BaMg2 (C14, P63/mmc, 12 atoms per cell) was studied experimentally, and its unit cell volume equals 407 Å³.
As measured, Mo3Si (cubic, Pm-3n, Z = 2) is found to have a unit cell volume of 116.9 Å³.
Mn (α, I-43m, 58 atoms per cell, single crystal, 293 K) was studied experimentally, and its unit cell volume equals 707.6 Å³.
Pt2Sn3 (hexagonal, P63/mmc, 10 atoms per cell, X-ray diffraction) was studied experimentally, and its unit cell volume equals 210.8 Å³.
KO2 (I4/mmm, Z = 2, X-ray diffraction) was studied experimentally, and its unit cell volume equals 109 Å³.
TmZn (CsCl type, Pm-3m, Z = 1, X-ray powder diffraction) was studied experimentally, and its unit cell volume equals 43.43 Å³.
As measured, SbH14C5N2Cl5 (P212121, 108 atoms per cell, 293 K, diffraction) is found to have a unit cell volume of 1362 Å³.
Ca3In4Ni8 (P63mc, Z = 2, diffraction) was studied experimentally, and its unit cell volume equals 526.4 Å³.
GdNi2 (Fd-3m, 24 atoms per cell, polycrystal, powder X-ray diffraction) was studied experimentally, and its unit cell volume equals 375.3 Å³.
As measured, FeN (F-43m, Z = 4, diffraction) is found to have a unit cell volume of 79.9 Å³.
As measured, K2PtCl6 (Fm-3m, Z = 4, 293 K, diffraction) is found to have a unit cell volume of 924.9 Å³.
Ti2AlN (H phase, hexagonal, P63/mmc, 8 atoms per cell) was studied experimentally, and its unit cell volume equals 105.7 Å³.
As measured, TaRu (P4/mmm, Z = 1, diffraction) is found to have a unit cell volume of 30.74 Å³.
As measured, CoKP3O9 (benitoite type, P-6c2, Z = 2) is found to have a unit cell volume of 377.5 Å³.
PuRu2 (MgCu2 type, Fd-3m, Z = 8) was studied experimentally, and its unit cell volume equals 417.8 Å³.
As measured, Al2CuO4 (spinel structure, Fd-3m, Z = 8) is found to have a unit cell volume of 523.6 Å³.
TlNdSe2 (α-NaFeO2 type, R-3m, hexagonal axes, Z = 3) was studied experimentally, and its unit cell volume equals 372.9 Å³.
As measured, KRu2P2 (122-type tetragonal, I4/mmm, 10 atoms per cell, powder XRD) is found to have a unit cell volume of 199.3 Å³.
Ho2Ge2O7 (P41212, 44 atoms per cell) was studied experimentally, and its unit cell volume equals 573.5 Å³.
V2O5 (Pmmn, Z = 2, diffraction) was studied experimentally, and its unit cell volume equals 177.1 Å³.
CdCl2 (CdCl2 type, R-3m, hexagonal axes, 9 atoms per cell) was studied experimentally, and its unit cell volume equals 224.1 Å³.
CdH8C6S2N10 (P21/c, Z = 2, 293 K, diffraction) was studied experimentally, and its unit cell volume equals 658.2 Å³.
BaAl4 (Al4Ba type, I4/mmm, 10 atoms per cell) was studied experimentally, and its unit cell volume equals 235 Å³.
As measured, Ti5AlSn2 (I4/mcm, 32 atoms per cell, powder, X-ray Rietveld refinement) is found to have a unit cell volume of 586.6 Å³.